Calculated properties

| formula | symmetry | case | functional | result | lab value |
|---|---|---|---|---|---|
| rhombohedral ZnAuAgSr | R3m, rhombohedral | - | r2SCAN | energy above hull (E_hull) 47 meV/atom; cohesive energy 2.82 eV per atom; N(E_F) 0.39 per eV per atom; unrenormalised electronic heat capacity coefficient 3.72 mJ/(mol K²); mass per unit volume 8.00 g/cc; energy of formation including the spin-orbit interaction -0.435 eV per atom | - |
| GaN | Cmc21 | - | PBEsol | average linear thermal expansion coefficient at 300 K 3.732 ppm/°C; Grüneisen coefficient at a temperature of 300 K 0.813; isobaric heat capacity at 300 K 35.64 J/(mol K); S at 298.15 K 33.00 J/(mol K) | GaN (P63mc): linear thermal expansion coefficient 5.6 10⁻⁶/K (single crystal, substrate), heat capacity 35.4 J/(mol K) (single crystal, 298 K, DSC), standard entropy 36.4 J/(mol K) (at 298 K, by low-temperature heat-capacity calorimetry) |
| trigonal AlCo2Si2 | P-3m1, trigonal | biaxially strained by +1.5% in the (10-10) plane, cell otherwise fixed | PBEsol+DMFT | electronic specific heat coefficient 4.030 mJ/(mol K²) | - |
| gamma-Nb4N3 | I4/mmm | - | PBEsol+DMFT | electronic specific heat coefficient 7.714 mJ/(mol K²) | - |
| cubic Sc3Te3Se | I4132, cubic | - | r2SCAN+rVV10 | energy above hull (E_hull) 37 meV/atom; cohesive energy 4.81 eV per atom; N(E_F) 0.47 per eV per atom; unrenormalised electronic heat capacity coefficient 7.77 mJ/(mol K²); mass per unit volume 5.38 g/cc; energy of formation including the spin-orbit interaction -1.542 eV per atom | - |
| monoclinic IrY2Ge2 | C2/m, monoclinic | - | r2SCAN | energy above hull (E_hull) 0.0 meV/atom; cohesive energy 5.64 eV per atom; N(E_F) 0.39 per eV per atom; unrenormalised electronic heat capacity coefficient 4.55 mJ/(mol K²); mass per unit volume 8.26 g/cc; energy of formation including the spin-orbit interaction -1.014 eV per atom | - |
| Cr2Pt6B | Fm-3m | - | r2SCAN | energy above hull (E_hull) 33 meV/atom; cohesive energy 5.59 eV per atom; N(E_F) 0.82 per eV per atom; unrenormalised electronic heat capacity coefficient 17.46 mJ/(mol K²); mass per unit volume 16.37 g/cc; energy of formation including the spin-orbit interaction -0.313 eV per atom | - |
| Nd2O2S | P-3m1 | - | r2SCAN | vibrational entropy at 50 K 9.0 J/(mol K); vibrational entropy at 100 K 34.0 J/(mol K); vibrational entropy at 200 K 85.5 J/(mol K); vibrational entropy at 298 K 125.5 J/(mol K); vibrational entropy at 600 K 206.0 J/(mol K); vibrational entropy at 1000 K 268.0 J/(mol K) | - |
| tetragonal Zn3Y2Ba | P4/mmm, tetragonal | - | r2SCAN | energy above hull (E_hull) 68 meV/atom; cohesive energy 2.74 eV per atom; N(E_F) 0.75 per eV per atom; unrenormalised electronic heat capacity coefficient 10.56 mJ/(mol K²); mass per unit volume 5.52 g/cc | - |
| C40 tungsten disilicide (WSi2) | - | - | r2SCAN, quasi-harmonic to first order, at constant pressure, with the electrons' part, if any | C_p(300 K) from r2SCAN 64.8 J/(mol K) | WSi2 (I4/mmm): heat capacity 15.35 cal/(mol K) (293 K) |
| triclinic InCoF6 | P-1, triclinic | - | r2SCAN+U | heat capacity at constant volume (50 K) 33.6 J/(mol K); heat capacity at constant volume (100 K) 84.0 J/(mol K); heat capacity at constant volume (200 K) 142.4 J/(mol K); heat capacity at constant volume (298 K) 168.0 J/(mol K); heat capacity at constant volume (600 K) 190.4 J/(mol K); heat capacity at constant volume (1000 K) 196.0 J/(mol K) | - |
| tetragonal AuCrTi2 | P4/mmm, tetragonal | - | r2SCAN | energy above hull (E_hull) 91 meV/atom; cohesive energy 4.29 eV per atom; N(E_F) 0.81 per eV per atom; unrenormalised electronic heat capacity coefficient 7.64 mJ/(mol K²); mass per unit volume 9.30 g/cc; energy of formation including the spin-orbit interaction -0.245 eV per atom | - |
| tetragonal AuNi2Pt3 (110) | P4/mmm, tetragonal | 3.9 Å thick | PBEsol+DMFT | electronic specific heat coefficient 56.550 mJ/(mol K²) | - |
| orthorhombic FeW5Ta6 | Immm, orthorhombic | - | r2SCAN | energy above hull (E_hull) 39 meV/atom; cohesive energy 7.75 eV per atom; N(E_F) 0.53 per eV per atom; unrenormalised electronic heat capacity coefficient 14.9 mJ/(mol K²); mass per unit volume 17.34 g/cc; energy of formation including the spin-orbit interaction -0.065 eV per atom | - |
| tetragonal In4AuNi (101) | P4/mmm, tetragonal | 7.3 Å thick | PBEsol+DMFT | electronic specific heat coefficient 9.000 mJ/(mol K²) | - |
| PdCu2Zn4 | I4/mmm | - | r2SCAN | energy above hull (E_hull) 93 meV/atom; cohesive energy 2.71 eV per atom; N(E_F) 0.30 per eV per atom; unrenormalised electronic heat capacity coefficient 4.90 mJ/(mol K²); mass per unit volume 8.19 g/cc | - |